Zn$_{2}$GaSbO$_{6}$ [R3, No. 146] | r²SCAN | isochoric heat capacity C$_{V}$ at T = 50 K 25 J/(mol K) | isochoric heat capacity C$_{V}$ at T = 100 K 76 J/(mol K) | isochoric heat capacity C$_{V}$ at T = 200 K 150 J/(mol K) | isochoric heat capacity C$_{V}$ at T = 298 K 190 J/(mol K) | isochoric heat capacity C$_{V}$ at T = 600 K 231 J/(mol K) | isochoric heat capacity C$_{V}$ at T = 1000 K 243 J/(mol K)
Sr2MnUO6 [P21/c] | r²SCAN+U | isochoric heat capacity C$_{V}$ at T = 50 K 44 J/(mol K) | isochoric heat capacity C$_{V}$ at T = 100 K 107 J/(mol K) | isochoric heat capacity C$_{V}$ at T = 200 K 179 J/(mol K) | isochoric heat capacity C$_{V}$ at T = 298 K 210 J/(mol K) | isochoric heat capacity C$_{V}$ at T = 600 K 238 J/(mol K) | isochoric heat capacity C$_{V}$ at T = 1000 K 245 J/(mol K)
C15 YFe$_{2}$ | r²SCAN | isochoric heat capacity C$_{V}$ at T = 50 K 19.8 J/(mol K) | isochoric heat capacity C$_{V}$ at T = 100 K 49.5 J/(mol K) | isochoric heat capacity C$_{V}$ at T = 200 K 66.9 J/(mol K) | isochoric heat capacity C$_{V}$ at T = 298 K 71.1 J/(mol K) | isochoric heat capacity C$_{V}$ at T = 600 K 73.8 J/(mol K) | isochoric heat capacity C$_{V}$ at T = 1000 K 74.4 J/(mol K)
Sr$_{3}$MgIrO$_{6}$ [R-3c, No. 167] | r²SCAN | isochoric heat capacity C$_{V}$ at T = 50 K 38 J/(mol K) | isochoric heat capacity C$_{V}$ at T = 100 K 107 J/(mol K) | isochoric heat capacity C$_{V}$ at T = 200 K 189 J/(mol K) | isochoric heat capacity C$_{V}$ at T = 298 K 227 J/(mol K) | isochoric heat capacity C$_{V}$ at T = 600 K 261 J/(mol K) | isochoric heat capacity C$_{V}$ at T = 1000 K 270 J/(mol K)
RbPrSe$_{2}$ [R-3m, No. 166] | r²SCAN+rVV10 | isochoric heat capacity C$_{V}$ at T = 50 K 48.8 J/(mol K) | isochoric heat capacity C$_{V}$ at T = 100 K 80.4 J/(mol K) | isochoric heat capacity C$_{V}$ at T = 200 K 94.4 J/(mol K) | isochoric heat capacity C$_{V}$ at T = 298 K 97.2 J/(mol K) | isochoric heat capacity C$_{V}$ at T = 600 K 99.2 J/(mol K) | isochoric heat capacity C$_{V}$ at T = 1000 K 99.6 J/(mol K)
SrRuSbO$_{6}$ [P312, No. 149] | r²SCAN | isochoric heat capacity C$_{V}$ at T = 50 K 28.8 J/(mol K) | isochoric heat capacity C$_{V}$ at T = 100 K 69.3 J/(mol K) | isochoric heat capacity C$_{V}$ at T = 200 K 131.4 J/(mol K) | isochoric heat capacity C$_{V}$ at T = 298 K 168.3 J/(mol K) | isochoric heat capacity C$_{V}$ at T = 600 K 207.0 J/(mol K) | isochoric heat capacity C$_{V}$ at T = 1000 K 217.8 J/(mol K)
C$_{7}$H$_{7}$NO$_{6}$Zn [C2/c, No. 15] | r²SCAN+rVV10 | isochoric heat capacity C$_{V}$ at T = 50 K 46 J/(mol K) | isochoric heat capacity C$_{V}$ at T = 100 K 106 J/(mol K) | isochoric heat capacity C$_{V}$ at T = 200 K 183 J/(mol K) | isochoric heat capacity C$_{V}$ at T = 298 K 242 J/(mol K) | isochoric heat capacity C$_{V}$ at T = 600 K 370 J/(mol K) | isochoric heat capacity C$_{V}$ at T = 1000 K 447 J/(mol K)
AlCr$_{3}$VS$_{8}$ [R3m, No. 160] | r²SCAN | isochoric heat capacity C$_{V}$ at T = 50 K 39 J/(mol K) | isochoric heat capacity C$_{V}$ at T = 100 K 129 J/(mol K) | isochoric heat capacity C$_{V}$ at T = 200 K 240 J/(mol K) | isochoric heat capacity C$_{V}$ at T = 298 K 281 J/(mol K) | isochoric heat capacity C$_{V}$ at T = 600 K 312 J/(mol K) | isochoric heat capacity C$_{V}$ at T = 1000 K 320 J/(mol K)
PdSiSe$_{3}$ [C2/m, No. 12] | r²SCAN+rVV10 | isochoric heat capacity C$_{V}$ at T = 50 K 38.0 J/(mol K) | isochoric heat capacity C$_{V}$ at T = 100 K 72.5 J/(mol K) | isochoric heat capacity C$_{V}$ at T = 200 K 102.5 J/(mol K) | isochoric heat capacity C$_{V}$ at T = 298 K 113.5 J/(mol K) | isochoric heat capacity C$_{V}$ at T = 600 K 121.5 J/(mol K) | isochoric heat capacity C$_{V}$ at T = 1000 K 123.5 J/(mol K)
LiB$_{2}$N$_{2}$H$_{11}$ [P2$_{1}$/c, No. 14] | r²SCAN+rVV10 | isochoric heat capacity C$_{V}$ at T = 50 K 22 J/(mol K) | isochoric heat capacity C$_{V}$ at T = 100 K 61 J/(mol K) | isochoric heat capacity C$_{V}$ at T = 200 K 110 J/(mol K) | isochoric heat capacity C$_{V}$ at T = 298 K 147 J/(mol K) | isochoric heat capacity C$_{V}$ at T = 600 K 234 J/(mol K) | isochoric heat capacity C$_{V}$ at T = 1000 K 299 J/(mol K)
BaV(PO4)2 [C2/m] | r²SCAN+U | isochoric heat capacity C$_{V}$ at T = 50 K 35 J/(mol K) | isochoric heat capacity C$_{V}$ at T = 100 K 84 J/(mol K) | isochoric heat capacity C$_{V}$ at T = 200 K 155 J/(mol K) | isochoric heat capacity C$_{V}$ at T = 298 K 198 J/(mol K) | isochoric heat capacity C$_{V}$ at T = 600 K 260 J/(mol K) | isochoric heat capacity C$_{V}$ at T = 1000 K 283 J/(mol K)
Sr$_{2}$MnSn$_{2}$O$_{8}$ [C2/m, No. 12] | r²SCAN+U | isochoric heat capacity C$_{V}$ at T = 50 K 38 J/(mol K) | isochoric heat capacity C$_{V}$ at T = 100 K 100 J/(mol K) | isochoric heat capacity C$_{V}$ at T = 200 K 196 J/(mol K) | isochoric heat capacity C$_{V}$ at T = 298 K 250 J/(mol K) | isochoric heat capacity C$_{V}$ at T = 600 K 302 J/(mol K) | isochoric heat capacity C$_{V}$ at T = 1000 K 316 J/(mol K)
CrSnF$_{4}$ [C2/c, No. 15] | r²SCAN+U | isochoric heat capacity C$_{V}$ at T = 50 K 33.6 J/(mol K) | isochoric heat capacity C$_{V}$ at T = 100 K 73.8 J/(mol K) | isochoric heat capacity C$_{V}$ at T = 200 K 115.8 J/(mol K) | isochoric heat capacity C$_{V}$ at T = 298 K 131.4 J/(mol K) | isochoric heat capacity C$_{V}$ at T = 600 K 144.6 J/(mol K) | isochoric heat capacity C$_{V}$ at T = 1000 K 147.6 J/(mol K)
MgZnS$_{2}$ [P3m1, No. 156] | r²SCAN | isochoric heat capacity C$_{V}$ at T = 50 K 20.4 J/(mol K) | isochoric heat capacity C$_{V}$ at T = 100 K 47.2 J/(mol K) | isochoric heat capacity C$_{V}$ at T = 200 K 78.0 J/(mol K) | isochoric heat capacity C$_{V}$ at T = 298 K 88.4 J/(mol K) | isochoric heat capacity C$_{V}$ at T = 600 K 96.8 J/(mol K) | isochoric heat capacity C$_{V}$ at T = 1000 K 98.8 J/(mol K)
NaSm2IrO6 [P21/c] | r²SCAN | isochoric heat capacity C$_{V}$ at T = 50 K 38 J/(mol K) | isochoric heat capacity C$_{V}$ at T = 100 K 89 J/(mol K) | isochoric heat capacity C$_{V}$ at T = 200 K 162 J/(mol K) | isochoric heat capacity C$_{V}$ at T = 298 K 199 J/(mol K) | isochoric heat capacity C$_{V}$ at T = 600 K 234 J/(mol K) | isochoric heat capacity C$_{V}$ at T = 1000 K 244 J/(mol K)
Ba$_{5}$TeS$_{4}$ [C2/m, No. 12] | r²SCAN+rVV10 | isochoric heat capacity C$_{V}$ at T = 50 K 112 J/(mol K) | isochoric heat capacity C$_{V}$ at T = 100 K 192 J/(mol K) | isochoric heat capacity C$_{V}$ at T = 200 K 232 J/(mol K) | isochoric heat capacity C$_{V}$ at T = 298 K 241 J/(mol K) | isochoric heat capacity C$_{V}$ at T = 600 K 247 J/(mol K) | isochoric heat capacity C$_{V}$ at T = 1000 K 249 J/(mol K)
BaMn$_{2}$Sb$_{2}$ [I4/mmm, No. 139] | r²SCAN+rVV10 | isochoric heat capacity C$_{V}$ at T = 50 K 57.5 J/(mol K) | isochoric heat capacity C$_{V}$ at T = 100 K 95.5 J/(mol K) | isochoric heat capacity C$_{V}$ at T = 200 K 116.0 J/(mol K) | isochoric heat capacity C$_{V}$ at T = 298 K 120.5 J/(mol K) | isochoric heat capacity C$_{V}$ at T = 600 K 123.5 J/(mol K) | isochoric heat capacity C$_{V}$ at T = 1000 K 124.5 J/(mol K) [experiment: heat capacity 127 J/(mol K) (tetragonal ThCr2Si2-type, 300 K, PPMS calorimetry)]
LaPtSbO$_{6}$ [P312, No. 149] | r²SCAN | isochoric heat capacity C$_{V}$ at T = 50 K 29.7 J/(mol K) | isochoric heat capacity C$_{V}$ at T = 100 K 70.2 J/(mol K) | isochoric heat capacity C$_{V}$ at T = 200 K 131.4 J/(mol K) | isochoric heat capacity C$_{V}$ at T = 298 K 168.3 J/(mol K) | isochoric heat capacity C$_{V}$ at T = 600 K 207.0 J/(mol K) | isochoric heat capacity C$_{V}$ at T = 1000 K 217.8 J/(mol K)
VBr$_{2}$ [P-3m1, No. 164] | r²SCAN+U+rVV10 | isochoric heat capacity C$_{V}$ at T = 50 K 25.8 J/(mol K) | isochoric heat capacity C$_{V}$ at T = 100 K 51.3 J/(mol K) | isochoric heat capacity C$_{V}$ at T = 200 K 67.2 J/(mol K) | isochoric heat capacity C$_{V}$ at T = 298 K 71.1 J/(mol K) | isochoric heat capacity C$_{V}$ at T = 600 K 73.8 J/(mol K) | isochoric heat capacity C$_{V}$ at T = 1000 K 74.4 J/(mol K)
MoFe$_{2}$B$_{4}$ [Immm, No. 71] | r²SCAN | isochoric heat capacity C$_{V}$ at T = 50 K 7.7 J/(mol K) | isochoric heat capacity C$_{V}$ at T = 100 K 37.8 J/(mol K) | isochoric heat capacity C$_{V}$ at T = 200 K 88.2 J/(mol K) | isochoric heat capacity C$_{V}$ at T = 298 K 120.4 J/(mol K) | isochoric heat capacity C$_{V}$ at T = 600 K 156.8 J/(mol K) | isochoric heat capacity C$_{V}$ at T = 1000 K 168.0 J/(mol K)
CaS$_{3}$O$_{10}$ [P2$_{1}$/c, No. 14] | r²SCAN | isochoric heat capacity C$_{V}$ at T = 50 K 50 J/(mol K) | isochoric heat capacity C$_{V}$ at T = 100 K 105 J/(mol K) | isochoric heat capacity C$_{V}$ at T = 200 K 176 J/(mol K) | isochoric heat capacity C$_{V}$ at T = 298 K 223 J/(mol K) | isochoric heat capacity C$_{V}$ at T = 600 K 294 J/(mol K) | isochoric heat capacity C$_{V}$ at T = 1000 K 325 J/(mol K)
ilmenite KSbO$_{3}$ | r²SCAN | isochoric heat capacity C$_{V}$ at T = 50 K 17.5 J/(mol K) | isochoric heat capacity C$_{V}$ at T = 100 K 43.0 J/(mol K) | isochoric heat capacity C$_{V}$ at T = 200 K 77.0 J/(mol K) | isochoric heat capacity C$_{V}$ at T = 298 K 96.0 J/(mol K) | isochoric heat capacity C$_{V}$ at T = 600 K 116.0 J/(mol K) | isochoric heat capacity C$_{V}$ at T = 1000 K 121.5 J/(mol K)
CuMnAsS$_{4}$ [Imma, No. 74] | r²SCAN | isochoric heat capacity C$_{V}$ at T = 50 K 38.5 J/(mol K) | isochoric heat capacity C$_{V}$ at T = 100 K 95.9 J/(mol K) | isochoric heat capacity C$_{V}$ at T = 200 K 145.6 J/(mol K) | isochoric heat capacity C$_{V}$ at T = 298 K 160.3 J/(mol K) | isochoric heat capacity C$_{V}$ at T = 600 K 170.8 J/(mol K) | isochoric heat capacity C$_{V}$ at T = 1000 K 172.9 J/(mol K)
Sr6UO8 [Fm-3m] | r²SCAN+U | isochoric heat capacity C$_{V}$ at T = 50 K 74 J/(mol K) | isochoric heat capacity C$_{V}$ at T = 100 K 180 J/(mol K) | isochoric heat capacity C$_{V}$ at T = 200 K 291 J/(mol K) | isochoric heat capacity C$_{V}$ at T = 298 K 332 J/(mol K) | isochoric heat capacity C$_{V}$ at T = 600 K 363 J/(mol K) | isochoric heat capacity C$_{V}$ at T = 1000 K 370 J/(mol K)
sanbornite (BaSi$_{2}$O$_{5}$) | r²SCAN | isochoric heat capacity C$_{V}$ at T = 50 K 32.0 J/(mol K) | isochoric heat capacity C$_{V}$ at T = 100 K 60.8 J/(mol K) | isochoric heat capacity C$_{V}$ at T = 200 K 103.2 J/(mol K) | isochoric heat capacity C$_{V}$ at T = 298 K 131.2 J/(mol K) | isochoric heat capacity C$_{V}$ at T = 600 K 172.8 J/(mol K) | isochoric heat capacity C$_{V}$ at T = 1000 K 188.8 J/(mol K) [experiment: heat capacity 134.2 J/(mol K) (298 K)]
K$_{2}$Sn(NH$_{2}$)$_{6}$ [R-3, No. 148] | r²SCAN | isochoric heat capacity C$_{V}$ at T = 50 K 57 J/(mol K) | isochoric heat capacity C$_{V}$ at T = 100 K 126 J/(mol K) | isochoric heat capacity C$_{V}$ at T = 200 K 223 J/(mol K) | isochoric heat capacity C$_{V}$ at T = 298 K 279 J/(mol K) | isochoric heat capacity C$_{V}$ at T = 600 K 361 J/(mol K) | isochoric heat capacity C$_{V}$ at T = 1000 K 412 J/(mol K)
double perovskite Ba$_{2}$ScSbO$_{6}$ | r²SCAN | isochoric heat capacity C$_{V}$ at T = 50 K 35 J/(mol K) | isochoric heat capacity C$_{V}$ at T = 100 K 93 J/(mol K) | isochoric heat capacity C$_{V}$ at T = 200 K 167 J/(mol K) | isochoric heat capacity C$_{V}$ at T = 298 K 202 J/(mol K) | isochoric heat capacity C$_{V}$ at T = 600 K 235 J/(mol K) | isochoric heat capacity C$_{V}$ at T = 1000 K 244 J/(mol K)
Cu2HgSiS4 [I-42m] | r²SCAN | isochoric heat capacity C$_{V}$ at T = 50 K 57.6 J/(mol K) | isochoric heat capacity C$_{V}$ at T = 100 K 105.6 J/(mol K) | isochoric heat capacity C$_{V}$ at T = 200 K 157.6 J/(mol K) | isochoric heat capacity C$_{V}$ at T = 298 K 177.6 J/(mol K) | isochoric heat capacity C$_{V}$ at T = 600 K 193.6 J/(mol K) | isochoric heat capacity C$_{V}$ at T = 1000 K 197.6 J/(mol K)
MnCu$_{3}$ [Pm-3m, No. 221] | r²SCAN | isochoric heat capacity C$_{V}$ at T = 50 K 25.6 J/(mol K) | isochoric heat capacity C$_{V}$ at T = 100 K 63.6 J/(mol K) | isochoric heat capacity C$_{V}$ at T = 200 K 88.0 J/(mol K) | isochoric heat capacity C$_{V}$ at T = 298 K 94.4 J/(mol K) | isochoric heat capacity C$_{V}$ at T = 600 K 98.4 J/(mol K) | isochoric heat capacity C$_{V}$ at T = 1000 K 99.2 J/(mol K)
Pd$_{5}$InP [P4/mmm, No. 123] | r²SCAN | isochoric heat capacity C$_{V}$ at T = 50 K 55.3 J/(mol K) | isochoric heat capacity C$_{V}$ at T = 100 K 116.2 J/(mol K) | isochoric heat capacity C$_{V}$ at T = 200 K 154.7 J/(mol K) | isochoric heat capacity C$_{V}$ at T = 298 K 165.2 J/(mol K) | isochoric heat capacity C$_{V}$ at T = 600 K 172.2 J/(mol K) | isochoric heat capacity C$_{V}$ at T = 1000 K 173.6 J/(mol K)
MnIn$_{2}$Zr$_{2}$S$_{6}$ [C2/m, No. 12] | r²SCAN | isochoric heat capacity C$_{V}$ at T = 50 K 95 J/(mol K) | isochoric heat capacity C$_{V}$ at T = 100 K 173 J/(mol K) | isochoric heat capacity C$_{V}$ at T = 200 K 238 J/(mol K) | isochoric heat capacity C$_{V}$ at T = 298 K 256 J/(mol K) | isochoric heat capacity C$_{V}$ at T = 600 K 270 J/(mol K) | isochoric heat capacity C$_{V}$ at T = 1000 K 273 J/(mol K)
Te4O9 [R-3] | r²SCAN+rVV10 | isochoric heat capacity C$_{V}$ at T = 50 K 43 J/(mol K) | isochoric heat capacity C$_{V}$ at T = 100 K 105 J/(mol K) | isochoric heat capacity C$_{V}$ at T = 200 K 196 J/(mol K) | isochoric heat capacity C$_{V}$ at T = 298 K 247 J/(mol K) | isochoric heat capacity C$_{V}$ at T = 600 K 299 J/(mol K) | isochoric heat capacity C$_{V}$ at T = 1000 K 315 J/(mol K)